Simulation summary

| crystal | space group | system | method | result | experimental value |
|---|---|---|---|---|---|
| BiSBr | P21/m | -1.6% biaxial strain in the (100) plane | DD-r²SCANH | calculated lowest direct band-gap energy E_dir 3.027 eV | BiSBr (Pnma): smallest direct gap 2.25 eV (nanostructure, optical absorption) |
| Li4CaBi2 | R-3m | on the lattice of Li4CaSb2 | r²SCANh | calculated lowest direct band-gap energy E_dir 2.124 eV | - |
| rock-salt TlI | - | on the lattice of TlAt | DD-r²SCANH | calculated lowest direct band-gap energy E_dir 3.537 eV | unstrained TlI (Cmcm): band gap 2.87 eV (single crystal, 2 K, polarised reflectance) |
| tetragonal HfO2 | - | - | DFT (r2SCAN) | calculated lowest direct band-gap energy E_dir 5.335 eV | HfO2 (phase not stated): smallest direct gap 5.9 eV |
| Sr4MgTe5 | R-3m | - | GAM | calculated lowest direct band-gap energy E_dir 1.839 eV | - |
| Rb2AuCl (10-10) | R-3m | 6.8 Å film | hybrid DFT (HSE06) | calculated lowest direct band-gap energy E_dir 1.848 eV | - |
| LiZrAsO5 | C2/c | - | r²SCAN0+SOC | calculated lowest direct band-gap energy E_dir 6.922 eV | - |
| In2HfO5 (001) | Cmcm | 16.1 Å film | vdW-DF-cx | calculated lowest direct band-gap energy E_dir 2.067 eV | - |
| Cs2CeCl6 (0001) | P-3m1 | 18.0 Å film | hybrid DFT (HSE06) | calculated lowest direct band-gap energy E_dir 3.393 eV | - |
| Mg2SSe | P-4m2 | -2.4% uniaxial strain along [001] | hybrid DFT (HSE06) | calculated lowest direct band-gap energy E_dir 3.901 eV | - |
| Cu2GeS2Te | Imm2 | +2% uniaxial strain along [010] | hybrid DFT (HSE06) | calculated lowest direct band-gap energy E_dir 1.235 eV; energy relative to the unstrained structure 2.486 meV per atom; longitudinal stress in uniaxial tension (+) or compression (−) 1.863 GPa | - |
| AlN | Fm-3m | +3.6% shear strain between [110] and [001] | TPSSh | calculated lowest direct band-gap energy E_dir 6.505 eV | AlN (F-43m): smallest direct gap 5.93 eV (film, spectroscopic ellipsometry) |
| RaAs2O6 | P-31m | +0.8% uniaxial strain along [1-100] | B1WC | calculated lowest direct band-gap energy E_dir 5.244 eV | - |
| Ca2Al2Se5 | P-3m1 | +1.5% biaxial strain in the (0001) plane | GLLB-SC | calculated lowest direct band-gap energy E_dir 2.304 eV | - |
| FrTlCl3 | - | (110)-cut slab, about 8 Å thick, with I for the outermost Cl | DFT (PBEsol) | calculated lowest direct band-gap energy E_dir 0.563 eV | - |
| Ba2SrB2O6 | R-3m | - | AM05 | calculated lowest direct band-gap energy E_dir 3.703 eV | - |